- NS3Se3Y8 in #166: r²SCAN absorption of a small sphere in water (400 to 700 nm) 38 μm²/μm³, absorption of a small sphere in water (700 to 1350 nm) 6.3 μm²/μm³
- In2Mg8Pt in #71: r²SCAN nearest neighbours (Mg–Pt) 2.61 Å, nearest neighbours (Mg–In) 2.97 Å, nearest neighbours (Mg–Mg) 3.03 Å
- Zn2TiO4 in P4322: PBEsol calculated widest gap near the Fermi level 2.342 eV, calculated gap between filled and empty levels 2.342 eV [lab value: Zn2TiO4 (cubic inverse spinel, Fd-3m): optical gap = 3.44 eV (direct Tauc plot, phase assigned within multiphase powder, diffuse reflectance Tauc plot)]
- Ag2Cl8CuPu in #2: r2SCAN+rVV10 shifted to the HSE06 gap onset of direct absorption at 10 per μm 1.67 eV, efficiency of an ideal solar cell 0.5 μm thick by direct absorption 31.5 %
- Ag3Br2F6Ru in #12: r2SCAN shifted to the HSE06 gap calculated onset above band gap 0.15 eV, onset of direct absorption at 10 per μm 1.20 eV, direct absorption at 589 nm 0.13 per μm, efficiency of an ideal solar cell 0.5 μm thick by direct absorption 24.5 %
- CeRbRhS3 in #11: HSE06 calculated band gap 0.00 eV
- RbS2 in I-42d: r2SCAN+rVV10 mean Bader basin volume (Rb) 28.8 Å³, mean Bader basin volume (S) 32.2 Å³
- C36H22F10 in #2: r2SCAN+rVV10 formation energy -0.26 eV/atom
- Au(111)/LaPO4(010) (monazite type): r2SCAN+rVV10 with HSE06 band edges electron barrier 4.38 eV
- L12 Pt3V: PBEsol lowest optical phonon at the zone centre (negative if imaginary) 114.5 cm⁻¹
- Ca3Fe6O16Sn2 in #6: r2SCAN+U shifted to the HSE06 gap calculated onset above band gap 0.57 eV, onset of direct absorption at 10 per μm 3.78 eV, direct absorption at 589 nm 0.00 per μm, efficiency of an ideal solar cell 0.5 μm thick by direct absorption 3.3 %
- Ra3Bi2O8 in R-3m, (11-20) surface: r²SCAN surface energy 0.66 J/m2
- Sb4SiTe7 in #164: HSE06 calculated band gap 0.28 eV
- La2MgMnO8Sr2 in #12: r2SCAN+U hole mass (along a) 1.1 m_e, hole mass (along b) 7.2 m_e
- Mg3HgSe4 in P-43m, gap: HSE06, wavelength: 589, thickness: 500: r2SCAN+rVV10 with independent particles and HSE06's gap, at 589 nm refractive index at 589 nm, if that lies below the direct gap 2.51, birefringence at 589 nm, if that lies below the direct gap 0.000
- Ag5Hf in #12: r²SCAN colour CIELAB (L*) 73, colour CIELAB (a*) 3, colour CIELAB (b*) 1, colour CIELAB (C*) 3
- AgAuS2Te2 in #13: r2SCAN+rVV10 plasma frequency 0.62 eV, rms Fermi velocity 3.06 ×10⁵ m/s, resistivity times mean free path 401 ×10⁻¹⁶ Ω m², lowest plasma frequency 0.52 eV, highest plasma frequency 0.73 eV, resistivity times mean free path along best axis 318 ×10⁻¹⁶ Ω m²
- Ga2Y3Zn4 in #12: r²SCAN plasma frequency 4.36 eV, rms Fermi velocity 5.03 ×10⁵ m/s, resistivity times mean free path 14.2 ×10⁻¹⁶ Ω m², lowest plasma frequency 4.04 eV, highest plasma frequency 4.84 eV, resistivity times mean free path along best axis 11.1 ×10⁻¹⁶ Ω m²
- B24LaY3 in #65: r²SCAN mean Bader charge (La) 1.77 e, mean Bader charge (Y) 1.93 e, mean Bader charge (B) -0.31 e
- H7LaMg2 in #92: r²SCAN (remark: without LO-TO splitting) highest zone-center phonon 1320 cm-1
- B6MoSc2 in #191: LDA lowest optical phonon at the zone centre (negative if imaginary) 272.3 cm⁻¹
- NNi3Pd in #221: r²SCAN permittivity at 633 nm (ε1) -5.0, permittivity at 633 nm (ε2) 11
- AgGaSe3Zn in #8, +1.5% [010] uniaxial strain: HSE06 volume 24.6 Å³/atom
- Bi2MgSnO6 in R3: r²SCAN formation energy -1.79 eV/atom
- PbS3Sn2 in #164, -2.25% [1-100] uniaxial strain: optPBE-vdW energy relative to the unstrained cell 2.598 meV/atom, uniaxial stress, positive in tension -1.352 GPa
- KSTl in #156: LDA static dielectric constant 9.7
- NaNbO3 (phase Q): r²SCAN formation energy -2.74 eV/atom [lab value: NaNbO3 (orthorhombic perovskite, Pbcm): formation enthalpy = -1299 kJ/mol (powder, 298 K, oxide melt solution calorimetry with thermochemical cycle)]
- CoCs2F6 in #225: r2SCAN+U shifted to the HSE06 gap onset of direct absorption at 10 per μm 4.88 eV, direct absorption at 589 nm 0.00 per μm, efficiency of an ideal solar cell 0.5 μm thick by direct absorption 0.0 %
- Cd2Zn2TeSe3 in C2: r2SCAN and r2SCAN+rVV10 (remark: signs depend on the cell's orientation) electrons' part of the Pockels coefficient (r32) 2.48 pm/V, electrons' part of the Pockels coefficient (r43) 2.50 pm/V, electrons' part of the Pockels coefficient (r61) -2.11 pm/V, electrons' part of the Pockels coefficient (r12) -2.15 pm/V, electrons' part of the Pockels coefficient (r41) 1.75 pm/V, electrons' part of the Pockels coefficient (r52) 1.78 pm/V
- Co2GeSn in #14: r²SCAN field gradient Vzz (Sn) -9.20 ×10²¹ V/m², field gradient's asymmetry (Sn) 0.69, field gradient Vzz (Ge) -7.37 ×10²¹ V/m², field gradient's asymmetry (Ge) 0.77, quadrupole coupling size (Ge) 34.9 MHz, highest NQR line (Ge) 5.54 MHz
- Ti3V2N4 in C2/m, (110) surface, 11.1 Å film: vdW-DF3-opt1 work function 4.06 eV
- BaMg4Sc in #216: r²SCAN wavelength (dip in reflectance) 670 nm, reflectance (dip in reflectance) 37 %